| crystal | symmetry | system | experimental value | method | vacuum work function [eV] |
|---|---|---|---|---|---|
| Sc2MgN | P63/mmc | (10-12) surface | - | r2SCAN | 3.38 |
| monoclinic Y3Ni4Al2(100) slab | #12 | a half-occupied layer of Y termination above Ni | - | r2SCAN | 3.02 |
| monoclinic VCrCo2Si2(11-2) slab | #11 | - | - | PBEsol | 4.80 |
| rhombohedral Co5Cu2(11-20) slab | #166 | 4.9 Å film | - | r2SCAN | 4.49 |
| tetragonal Zr4CuP(001) slab | #124 | CuP termination above 4 Zr | - | r2SCAN | 4.32 |
| YZr2N3 | P4/mmm | (110) surface | - | r2SCAN | 1.87 |
| tetragonal CaHf2Rh3(100) slab | #123 | CaHf2 termination above 3 Rh | - | r2SCAN | 3.59 |
| fluorite-type NpH2(100) slab | - | 2 H termination above Np | - | r2SCAN | 3.54 |
| orthorhombic Au5Cu(010) slab | #65 | 12.2 Å film | - | HSE06 | 4.81 |
| Co3Al4 | R-3m | (11-20) surface | - | r2SCAN | 4.67 |
| tetragonal Y2Ni2In(201) slab | #127 | no spin | - | r2SCAN | 3.53 |
| tetragonal In2GaTe2Se(100) slab | #107 | 6.3 Å film | - | r2SCAN+D4 | 4.52 |
| cubic MnRu3(111) slab | #221 | - | - | r2SCAN | 4.76 |
| NbIr | - | (101) slab, about 9 Å thick, with Ta for the outermost Nb | - | MGGAC | 4.84 |
| rhombohedral Zr4Ni4GaGe2As(11-20) slab | #160 | no spin | - | r2SCAN | 3.90 |
| tetragonal Mg3Sc4Cu(110) slab | #123 | 4.6 Å film | - | r2SCAN+D3(BJ) | 3.50 |
| orthorhombic BiSb3Te6(100) slab | #44 | 6.5 Å film | - | HISS | 4.76 |
| trigonal Sc3HfOs8(11-20) slab | #156 | - | - | r2SCAN | 4.36 |
| hexagonal Sc6IrTe2(0001) slab | #189 | Sc3Te2 termination above Sc3Ir | - | r2SCAN | 3.29 |
| trigonal HgBi2(01-11) slab | #164 | - | - | r2SCAN | 4.07 |
| tetragonal BaYBi(001) slab | #139 | 9.1 Å film | - | MVS | 2.07 |
| antiperovskite Yb3SnO(100) slab | - | YbSn termination above Yb2O | - | r2SCAN | 3.31 |
| orthorhombic Th2Cu2Sn(061) slab | #65 | - | - | r2SCAN+rVV10 | 3.55 |
| Nb2SnC MAX phase(10-11) slab | - | Sn termination above Nb and C | - | r2SCAN | 3.80 |
| hexagonal Y3PdPt2In3(10-10) slab | #189 | a half-occupied layer of In termination above YPdIn | - | r2SCAN | 3.90 |
| tetragonal ScPt5Al2(116) slab | #139 | - | - | r2SCAN | 4.73 |
| orthorhombic Pr11Ni4In9(110) slab | #65 | PrIn termination above PrIn and In | - | r2SCAN | 3.27 |
| rhombohedral MgSi10C10(11-20) slab | #160 | - | - | PBEsol | 5.12 |
| tetragonal TcNi(201) slab | #123 | - | - | r2SCAN | 4.80 |
| rhombohedral TaSe2(10-110) slab | #166 | a half-occupied layer of Se termination above Ta | TaSe2 (P63/mmc): work function 5.5 eV (film, 4 layers, in-situ ultraviolet photoemission) | r2SCAN+rVV10 | 5.00 |
| tetragonal BaIrPdIn2(100) slab | #129 | 4.7 Å film | - | vdW-DF2 | 3.28 |
| LaFeCN | P4/nmm | (100) surface, 5.4 Å film | - | MS1 | 2.70 |